* C20H14CdO10 (space group P-1, triclinic): r2SCAN+rVV10 B/G 2.42, longitudinal wave speed cL 4.04 km/s, transverse elastic wave velocity vt 2.09 km/s, Debye-averaged speed of sound 2.34 km/s, TD 328 K, minimal lattice thermal conductivity (k_min) 1.0 W/m·K
* Sc4SbAsTe2 (space group P2/m, monoclinic): r2SCAN meta-GGA R(450 nm) 33 %, R(550 nm) 34 %, R(633 nm) 33 %, R(650 nm) 33 %
* ordered Ba0.5Sr0.5F(11-20) slab (space group R-3m, rhombohedral), 8.8 Å film: HSE06 hybrid DFT electronic DOS in a window of about ±0.2 eV centered on the Fermi energy 0.256 states/eV per atom
* amorphous tungsten-tantalum-silicon-phosphorus alloy (52 at.% W, 26 at.% Ta, 15 at.% Si and 7 at.% P): r2SCAN meta-GGA (remark: a learned potential made the glass) density 15.4 g/cc
* Pb2WO5 (space group C2/m), electrons: r2SCAN + spin-orbit coupling Seebeck coefficient (1e+18 cm⁻³ doping, 900 K) -659 μV/K, Seebeck coefficient (1e+19 cm⁻³ doping, 900 K) -461 μV/K, Seebeck coefficient (1e+20 cm⁻³ doping, 900 K) -264 μV/K, Seebeck coefficient (1e+21 cm⁻³ doping, 900 K) -82 μV/K
* C14H10Br2HgN4S2 (space group C2/c, monoclinic): HSE06 hybrid DFT calculated smallest direct band-gap energy Eg,dir 3.85 eV, calculated fundamental gap including spin–orbit effects 3.77 eV, calculated min. direct gap (incl. SOC) 3.84 eV
* NiCO3 (space group Pna2_1, orthorhombic): HSE06 hybrid DFT largest unsigned sphere-projected magnetic moment among nickel sites 1.72 Bohr magnetons [lab value: NiCO3 (R-3c): ordered moment 1.9 μB (for Ni, at 4.5 K, by neutron diffraction, on a powder)]
* Ca3ZnON2 (space group P4/mmm, tetragonal): r2SCAN + spin-orbit coupling (remark: The undoped crystal's own electrons and holes change the coefficient by 10 μV/K or more up to 10¹⁹ per cm³ at 900 K, and the second set's often at heavier doping and lower temperature too. Those values hang on the gap, and on giving electrons and holes the same relaxation time. r2SCAN usually makes a gap too narrow. HSE06 gives these bands a gap of 1.47 eV) undoped Seebeck coefficient at 600 K 20 μV/K
* In3Sn (space group I4/mmm, tetragonal): PET-OMat-S (machine-learned potential) (remark: without LO-TO splitting) highest-frequency Γ mode without LO–TO splitting 100 cm^-1
* HfSiO4 (space group I41/amd), temperature: 300: HSE06 hybrid DFT maximum directional lattice thermal conductivity κ_lat at room temperature (BTE with HSE06 force constants) 21.74 W/m·K, isotropic average of κl at room temperature in the absence of isotopic disorder (HSE06 Boltzmann transport calculation) 19.55 W/m·K, HSE06-BTE ratio of four-phonon to total scattering for heat-conducting modes at room temperature 3.1 %, phonon mean-free-path at a normalised accumulated thermal conductivity of 0.5 at room temperature (Peierls–Boltzmann equation, HSE06) 77.9 nm, phonon thermal conductivity along a at room temperature from the BTE with HSE06 force constants 18.26 W/m·K, lattice contribution to the thermal conductivity along b at room temperature (Boltzmann transport, HSE06 hybrid functional) 18.26 W/m·K [lab value: thermal conductivity 13.3 W/(m K) (polycrystal, 97.6% dense, 303 K, laser flash and hot disk)]
* Gd0.125Y0.875TaO4 (space group C2/c), random alloy: r2SCAN meta-GGA formation energy per atom -3.6 eV/atom
* Ba5Dy8Zn4O21 (space group I4/m, tetragonal): r2SCAN meta-GGA (remark: 4f levels left out) calculated smallest direct band-gap energy Eg,dir 3.89 eV
* PtRhF6 (space group P-1, triclinic): r2SCAN meta-GGA elastic stiffness C45 -2.2 GPa, elastic stiffness C46 5.9 GPa, elastic stiffness C56 22.1 GPa
* PdBe (space group P2_13, cubic): r2SCAN meta-GGA bulk elastic modulus 174 GPa
* C9H9FN2O (space group P-1, triclinic): r2SCAN+rVV10 electron m* at 4° relative to the c axis 2.4 mₑ, me* at 12° from the (010) plane normal 5.9 mₑ, effective mass of conduction electrons along a direction inclined 2° to the reciprocal lattice vector a* 23 mₑ
* ScMn6Sn4Ge2 (space group P6/mmm, hexagonal): r2SCAN meta-GGA density of states at the Fermi level with spin-orbit coupling 0.55 per eV per atom
* As(0001)/WSi2N4 monolayer: r2SCAN+rVV10 energy per unit area to separate the interface into unrelaxed slabs 0.263 J m⁻², interfacial separation d_int 3.428 Å, WF of the contact 4.587 eV, change in E_vac after adding the 2D layer -0.222 eV
* ordered CaC2N2Se1.5S0.5 (space group P1, triclinic): DFT (PBEsol) formation energy per atom -0.3 eV/atom
* AgNiSbS3 (space group P2_12_12_1, orthorhombic), S_{i}: HSE06 hybrid DFT (remark: further charges may be stable) E(0/2-) - E_VBM 1.61 eV, E_CBM - E(0/2-) 0.11 eV
* CaGa2SiN4 (space group I-42m, tetragonal), at 3 GPa: r2SCAN+D3(BJ) calculated VBM–CBM gap 2.4 eV
* beta-Si3N4 (space group P63/m), C on Si's site next to interstitial O: HSE06 hybrid DFT (remark: C_Si–O_i(-4) can rearrange into a lower defect; some electrons of C_Si–O_i(-4) may be the host's own; C_Si–O_i(-4) may not be converged; C_Si–O_i can rearrange into a lower defect; the host may rearrange around O_i(-2)) complex binding energy for C_{Si}^{2-} + O_{i}^{2-} ⇌ (C_{Si}–O_{i})^{4-} (> 0 is attractive) -0.91 eV
* Y2SnGe2 (space group Cmmm, orthorhombic): r2SCAN meta-GGA plasma frequency 4.41 eV, rms electron group velocity at EF 6.25 ×10⁵ m/s, ρ0λ product 17.2 ×10⁻¹⁶ Ω m², minimum plasma frequency 3.81 eV, maximum plasma energy ħω_p 4.71 eV, resistivity × MFP along the best axis 15.1 ×10⁻¹⁶ Ω m²
* KUTaO6 (space group Imma, orthorhombic): r2SCAN meta-GGA convex hull distance ΔE_hull 55 meV atom⁻¹, cohesive energy per atom 6.51 eV/atom, density 5.88 g/cc, formation energy with SOC -3.061 eV/atom
* TiAu3Al2 (space group P63/mmc): r2SCAN meta-GGA density of states at the Fermi level with spin-orbit coupling 0.48 per eV per atom
* NbMoRuC(11-20) slab (space group P-6m2, hexagonal), 7.5 Å film: vdW-DF3-opt1 (remark: doubtful: it includes the strain energy of another functional's geometry) γ_surf 2.9 J m⁻²
* Ta5Mo (space group P4/mmm, tetragonal): r2SCAN meta-GGA density 15.76 g/cc, energy relative to competing phases 17 meV atom⁻¹, cohesive energy per atom 7.64 eV/atom, density of states at the Fermi level 1.05 per eV per atom
* VCrB3 (space group Cmcm, orthorhombic): r2SCAN meta-GGA EFG Vzz (V) 1.19 ×10²¹ V/m², EFG asymmetry parameter η at the V site 0.18, V quadrupolar coupling constant CQ (absolute value) 1.50 MHz, highest-frequency V NQR line 0.320 MHz, EFG Vzz (Cr) 0.88 ×10²¹ V/m², EFG asymmetry parameter η at the Cr site 0.50
* GaAlGe (space group F-43m): r2SCAN meta-GGA plasma frequency 3.70 eV, rms electron group velocity at EF 7.23 ×10⁵ m/s, ρ0λ product 30.3 ×10⁻¹⁶ Ω m²
* Cs2PdH4 (space group P4_2/mnm, tetragonal): r2SCAN+rVV10 average Bader volume of Cs 39.7 Å3, average Bader volume of Pd 27.0 Å3, average Bader volume of H 11.3 Å3
* ordered Mg0.2Cd0.8O (space group I4/m, tetragonal): DFT-LDA (remark: doubtful: it includes the strain energy of another functional's geometry) formation energy per atom -1.6 eV/atom
* Mn2IrO6 (space group Pnnm, orthorhombic): r2SCAN+U total magnetic moment per atom 0.6 Bohr magnetons per atom
* NaYIn2Cl6 (space group R3, rhombohedral): DFT (PBEsol) (remark: doubtful) harmonic mean of the directional hole effective masses 2.088 mₑ